First-principles data

| Compound | Symmetry | System | Method | Volume per atom [Å^3/atom] | observed |
|---|---|---|---|---|---|
| Ca2ZrO4 | I4/mmm | - | rigid-ion Morse (force field) | 14.6 | - |
| Sr2NiHfS5 | Cmc21 | - | r²SCAN | 22.5 | - |
| gadolinium pyrogermanate (Gd2Ge2O7) | P1 | - | r²SCAN | 13.0 | volume = 13.02 Å³/atom (diffraction) |
| HfAu4Ga | Cmmm | - | HSE03 | 17.7 | - |
| Mg6ZnO7 | I4/mmm | +0.8% biaxial strain in the (110) plane | rigid-ion Morse (force field) | 9.6 | - |
| BeGeAsP | Cc | - | r²SCAN | 18.6 | - |
| Na2SrThO4 | P2/m | - | r²SCAN | 15.8 | - |
| HgGa4Bi4Te | R3m | - | GGA-PBEsol | 32.3 | - |
| nickel carbide (Ni3C) | P6322 | - | DFT-LDA | 9.2 | - |
| Fr2MoAgI6 | Fm-3m | - | HSE | 41.1 | - |
| C13H9FO3 | P-1 | - | r2SCAN+rVV10 | 9.7 | - |
| CsRbWF6 | P-31c | - | r2SCAN+U | 23.0 | - |
| stannite Cu2HgSiTe4 | I-42m | - | GGA-PBEsol | 27.3 | - |
| CuCdAlS3 | Cm | (001) biaxial strain, ε = +1% | optB88-vdW | 21.5 | - |
| ZrTiSe4 | C2/m | - | r2SCAN+rVV10 | 23.9 | ZrTiSe4 (P2/m): volume = 23.13 Å³/atom (diffraction) |
| Hf3TaAl8 | R3m | - | r²SCAN | 16.7 | - |